First-principles data

Within DFT-HSE06, a Ca interstitial in Ca(OH)Cl (space group P6$_3$mc) (remark: further charges may be stable) is found to have a transition level above valence band (+2/0) of 4.50 eV and a transition level below conduction band (+2/0) of 2.39 eV.
BaMn$_2$Bi$_2$ (space group P$\bar{3}$m1) was studied in DFT-r2SCAN, where its density equals 6.85 g/cm³, its energy above competing phases equals 49 meV/atom and its cohesive energy equals 3.11 eV/atom.
Within r2SCAN with HSE06 band edges, Ta on Y's site in Ba2YTaO6 (space group Fm-3m) (in the growth that favours it most) (remark: The perfect crystal gains by a distortion that a defect or a carrier set off in another calculation, so it is probably unstable at 0 K, and these numbers are for the undistorted form) is found to have a formation energy with Fermi level at valence band top (charge +2) of -8.20 eV, a formation energy with Fermi level at valence band top (charge +1) of -3.60 eV, a formation energy with Fermi level at valence band top (charge 0) of 1.34 eV and a formation energy with Fermi level at valence band top (charge -1) of 5.97 eV.
a Ga$_2$AlN$_3$(0 1 0) slab (space group Cmc2$_1$) was studied in r2SCAN+rVV10, where its surface energy equals 2.3 J/m2.
AgAlGeSe4 (space group I-4) (at 300 K) was studied in r2SCAN+rVV10, where its lattice thermal conductivity equals 1.9 W/(m K), its isotopically pure lattice thermal conductivity equals 1.9 W/(m K), its lattice thermal conductivity in 100 nm grains equals 1.1 W/(m K), its lattice thermal diffusivity equals 1.2 mm²/s, its isochoric heat capacity equals 1.52 MJ/(m³ K) and its heat capacity weighted anharmonic linewidth percent of frequency equals 2.3.
Within r2SCAN+U, Na$_2$NiPoO$_6$ (space group P$\bar{3}$1c) is found to have a computed least direct gap of 2.02 eV, a computed band gap with spin-orbit coupling of 2.02 eV and a computed least direct gap with spin-orbit coupling of 2.02 eV.
NbFeIr$_2$ (space group P4/mmm) was studied in DFT-HSE06 (remark: doubtful), where its lowest optical phonon at the zone centre (negative if imaginary) equals 92.79 cm⁻¹.
Ta$_5$Ru$_3$ (space group Cmmm) was studied in DFT-r2SCAN, where its unscreened plasma energy of free electrons equals 3.90 eV, its least unscreened plasma energy over polarisations equals 3.29 eV, its lowest plasmon equals 16.14 eV, its sunlight absorbed by an opaque piece equals 38 %, its daylight through a 10 nm film equals 12 % and its width of hyperbolic range equals 0.00 eV.
NaLuCo$_4$O$_8$ (space group F$\bar{4}$3m) was studied in CHGNet 0.3.0 (machine-learned potential), where its shear modulus (Hill average) equals 27.32 GPa, its Young's modulus (Hill average) equals 76.32 GPa, its elastic constant C11 equals 139.8 GPa, its elastic constant C12 equals 114.7 GPa, its elastic constant C44 equals 45.68 GPa and its Poisson's ratio (Hill average) equals 0.397.
Within DFT-r2SCAN, α-WB (space group I4$_1$/amd) is found to have a root-mean-square Fermi velocity of 7.04 10⁵ m/s, a plasma frequency along a of 6.31 eV, a plasma frequency along b of 6.31 eV and a plasma frequency along c of 4.97 eV.
amorphous Ta57Mg33Al10 oxide was studied in DFT-r2SCAN (remark: a learned potential made the glass), where its static dielectric constant equals 15.050.
Holes in C18H6Mg3O12 (space group R-3) was studied in r2SCAN with spin–orbit coupling (remark: The holes are so heavy that they may hop rather than move in bands, which the calculation assumes), where its highest power factor over relaxation time (300 K) equals 6.3 ×10¹⁰ W/(m K² s), its highest power factor over relaxation time (600 K) equals 8.5 ×10¹⁰ W/(m K² s) and its highest power factor over relaxation time (900 K) equals 10 ×10¹⁰ W/(m K² s).
Sc$_6$As$_3$SeS$_2$ (space group C2/m) was studied in DFT-r2SCAN, where its colour CIELAB (L*) equals 60, its colour CIELAB (a*) equals -2, its colour CIELAB (b*) equals -5 and its colour CIELAB (C*) equals 5.
Within DFT-r2SCAN, NpPt3 (space group P63/mmc) is found to have a mean Bader basin volume (Np) of 16.6 Å³ and a mean Bader basin volume (Pt) of 18.2 Å³.
Rb2AgPu3O12 (space group R-3m) was studied in DFT-r2SCAN, where its sizes of spin moments (with spin-orbit coupling, Pu) equals 0.96 μB and its net spin moment (with spin-orbit coupling) equals 0.96 μB per formula unit.
Within DFT-HSE06, the N-N pair ($\mathrm{N_{i}}$–$\mathrm{N_{i}}$) in 4H-SiC is found to have a transition level above valence band (0/-2) of 2.78 eV and a transition level below conduction band (0/-2) of 0.36 eV.
Within DFT-HSE06, chalcopyrite ZnGeAs$_2$ is found to have a computed band gap of 1.0 eV. As measured, it has a band gap of 1.15 eV (chalcopyrite, at Γ).
Na$_3$CeBr$_6$ (space group C2) was studied in DFT-HSE06, where its sizes of the largest moments within atomic spheres (Ce) equals 0.99 μB.
a BaMn$_3$(P$_2$O$_7$)$_2$(1 0 $\bar{1}$) slab (space group P2$_1$/c) (top layer half a plane of O, then Mn, half a plane of O, half a plane of O, P, half a plane of O and O) was studied in r2SCAN+U, where its filled surface states above valence top equals 0.29 eV, its empty surface states below conduction bottom equals 0.83 eV and its tensile surface stress averaged over directions equals 0.2 N/m.
Within r2SCAN, at 300 K with vibrations, diamond cubic Si (space group Fd$\bar{3}$m) is found to have a volume at 300 K with vibrations by r2SCAN of 20.28 Å³ per atom. When it is measured, the volume is 20.02 Å³/atom (diffraction).
Within DFT-r2SCAN, Ca$_2$Ag$_7$ (space group Cmcm) is found to have a field gradient Vzz (Ca) of 1.28 ×10²¹ V/m², a field gradient's asymmetry (Ca) of 0.40, a quadrupole coupling size (Ca) of 1.26 MHz and a highest NQR line (Ca) of 0.266 MHz.
Within LDA+U, ordered Hg$_{0.75}$Zn$_{0.25}$S (space group Amm2) (Ima2-ordered) (remark: doubtful: it includes the strain energy of another functional's geometry) is found to have an energy relative to the P-43m order of 13.49 meV/atom.
The (11-21) surface of HfPtAl (space group P-62m) (ending in 2 Pt over 2 Hf) was studied in DFT-r2SCAN, where its work function equals 4.2 eV.
K$_2$CaPaS$_4$ (space group P2/m) was studied in r2SCAN+rVV10 shifted to the HSE06 gap, where its refractive index at long wavelengths equals 2.07, its electronic permittivity equals 4.27, its refractive index at 589 nm equals 2.17, its birefringence at long wavelengths equals 0.111, its birefringence at 589 nm equals 0.166 and its onset of direct absorption at 1 per μm equals 2.33 eV.